Simulation summary

When MgTiN2 [Pnma, #62] (at 300 K) is calculated with r²SCAN, the median speed of the phonons responsible for heat conduction along the hardest heat-flow direction is 3.6 km/s and the median lifetime of heat-carrying phonons along the direction of lowest thermal conductivity is 21 ps.
We ran r2SCAN+SOC on Al4N3P [P3m1, #156] (on the lattice of Ga4N3P) and found that its density of electronic states g(E) within roughly 0.2 eV on either side of the Fermi level is 0.040 states/eV per atom.
When BaCuSnSb [Cmcm, #63] is calculated with r2SCAN+rVV10, the worst-axis resistivity scaling figure of merit ρ0 × λ is 79.9 ×10⁻¹⁶ Ω m².
In the lab, CuAl2O4 (Fd-3m) shows a volume of 9.40 Å³/atom (diffraction). When CuAl2O4 [Fd-3m] is calculated with SOGGA, the average volume per atom is 9 Å³/atom.
We ran r2SCAN+rVV10 shifted to the HSE06 gap on Ba3Pr2UAs6 [C2/m, #12] and found that its static refractive index n(0) is 3.53, its high-frequency dielectric constant ε∞ is 12.4, its n at 589 nm is 3.51, its long-wavelength Δn is 0.208, its Δn(589 nm) is 0.357 and its threshold energy for direct absorption of 1 per micrometer is 1.08 eV.
We ran HSE06 + SOC on holes in Ba2BiInS5 [Cmc2_1, #36] and found that its thermoelectric power at 600 K and a carrier density of 1e+18 cm⁻³ is 645 μV/K, its thermoelectric power at 600 K and a carrier density of 1e+19 cm⁻³ is 447 μV/K, its thermoelectric power at 600 K and a carrier density of 1e+20 cm⁻³ is 254 μV/K and its thermoelectric power at 600 K and a carrier density of 1e+21 cm⁻³ is 77 μV/K.
We ran r²SCAN on Ba2CrUS6 [C2/m, #12] and found that its maximum local spin magnetic moment μ_spin within a sphere is 2.67 Bohr magnetons.
We ran r²SCAN on Zr4Cu2O [Fd-3m, #227] and found that its Vzz(Cu) is -0.03 ×10²¹ V/m², its Vzz(O) is 0.45 ×10²¹ V/m², its (Vxx − Vyy)/Vzz at the O site is 0.00, its absolute value of eQV_zz/h at the oxygen nucleus is 0.276 MHz and its highest O NQR frequency is 0.083 MHz.
We ran r2SCAN + SOC on holes in Na2MgGeO4 [Pc] (remark: The holes are so heavy that they may hop rather than move in bands, which the calculation assumes) and found that its (S²σ/τ)_max at room temperature is 11 ×10¹⁰ W/(m K² s), its (S²σ/τ)_max at T = 600 K is 12 ×10¹⁰ W/(m K² s) and its (S²σ/τ)_max at T = 900 K is 12 ×10¹⁰ W/(m K² s).
When Ca2Ru2Si2B [C2/m, #12] is calculated with r²SCAN, the G is 55.6 GPa, the modulus of elasticity is 139 GPa, the Poisson ratio is 0.25, the ρ_calc is 4.66 g cm⁻³, the bulk modulus under hydrostatic loading is 88.8 GPa and the A^U is 0.70.
When Li replacing Zn (LiZn) in Cd4ZnSe5 [R3m, #160] is calculated with r2SCAN+rVV10 with HSE06 band edges (remark: further charges may be stable), the trap level Et − Ev (0/-) is 0.11 eV and the trap depth Ec − Et (0/-) is 1.46 eV.
When Fe2PdPt(111) [P4/mmm, #123] (slab: large) is calculated with RPBE, the oxygen adsorption energy calculated with the RPBE functional is 0.03 eV.
When Al7P6Sb [Cm] is calculated with r2SCANh, the calculated direct gap Eg,dir is 1.317 eV.
We ran BEEF-vdW on Br replacing S (BrS) (site 4 of 7) in Hf3TaS7Se [P3m1, #156] (1 in 28) (remark: doubtful: it includes the strain energy of another functional's geometry) and found that its energy of substitution is -0.4 eV.
We ran GGA-PBEsol on a neutral Rb monovacancy (VRb) in Rb2MgCdF6 [P4/mmm, #123] (40-atom cell) and found that its calculated largest energy gap near the Fermi level is 4.740 eV and its calculated E_LUMO − E_HOMO is 0.000 eV.
When RbAgAl2Br8 [P-3, #147] is calculated with r2SCAN+rVV10, the band center ε_4p − E_VBM of occupied Br states is -2.04 eV.